DFT results

tetragonal Ga<sub>2</sub>AlAs<sub>3</sub> [I-4m2, #119] / PBEsol / volume per atom: 22.8 A^3/atom
tetragonal CsH<sub>4</sub>BO<sub>4</sub> [I-4, #82] / PBE / volume per atom: 12.0 A^3/atom
orthorhombic Y<sub>3</sub>C<sub>4</sub>S [Immm, #71] / r²SCAN / volume per atom: 15.9 A^3/atom
tetragonal VMo<sub>2</sub>P [I-42m, #121] / r²SCAN / volume per atom: 13.9 A^3/atom
orthorhombic Ni<sub>3</sub>Si<sub>7</sub>P<sub>10</sub> [C222, #21] / r²SCAN / volume per atom: 17.3 A^3/atom
Ni2AlSi [Fm-3m] / r²SCAN / volume per atom: 11.2 A^3/atom
monoclinic Cd<sub>7</sub>Se<sub>6</sub>Cl<sub>2</sub> [Pm, #6] / r²SCAN+rVV10 / volume per atom: 28.9 A^3/atom
tetragonal YOF [I-4m2, #119] / r²SCAN / volume per atom: 17.6 A^3/atom; vs observed: YOF (R-3m): volume 13.10 Å³/atom (diffraction)
cubic Ba<sub>2</sub>AuBi [Fm-3m, #225], no spin / r²SCAN+rVV10 / volume per atom: 35.5 A^3/atom
hexagonal Cs<sub>2</sub>NaSb [P6<sub>3</sub>/mmc, #194] / r²SCAN / volume per atom: 46.0 A^3/atom
tetragonal LuNi<sub>2</sub>Si<sub>2</sub> [I4/mmm, #139] / PBE / volume per atom: 14.6 A^3/atom
tetragonal TiTaW<sub>2</sub> [P4/mmm, #123] / LAK / volume per atom: 17.1 A^3/atom
ScSnO(BO3) [Pnma] / r²SCAN+rVV10 / volume per atom: 13.5 A^3/atom
zinc-blende BP / PBE+D3(BJ) / volume per atom: 11.7 A^3/atom; vs observed: volume 11.77 Å³/atom (diffraction)
orthorhombic HgTiO<sub>2</sub> [Pmmn, #59] / r²SCAN+rVV10 / volume per atom: 15.9 A^3/atom
monoclinic Nb<sub>3</sub>W<sub>3</sub>C<sub>2</sub>N<sub>4</sub> [Cm, #8] / SevenNet-0 (machine-learned potential) / volume per atom: 10.8 A^3/atom
cubic ScRhBi [F-43m, #216] / r²SCAN+rVV10 / volume per atom: 21.7 A^3/atom
triclinic CoOsF<sub>6</sub> [P-1, #2] / r²SCAN+U / volume per atom: 12.7 A^3/atom
Nb4CP3 [P63/mmc] / r²SCAN / volume per atom: 14.8 A^3/atom
rock-salt LiCl [Fm-3m], -1.5% biaxial strain in the (110) plane / PBEsol / volume per atom: 15.9 A^3/atom; vs observed: unstrained LiCl (Fm-3m): volume 17.00 Å³/atom (diffraction)
cubic Ca<sub>4</sub>SO<sub>3</sub> [Pm-3m, #221] / PBEsol / volume per atom: 16.1 A^3/atom
Fe3ScO6 [P-1] / r²SCAN+U / volume per atom: 11.6 A^3/atom
KAuSe2 [P4/mbm] / r²SCAN+rVV10 / volume per atom: 26.9 A^3/atom; vs observed: volume 27.16 Å³/atom (diffraction)
HfNb2Si [I-4] / r²SCAN / volume per atom: 17.9 A^3/atom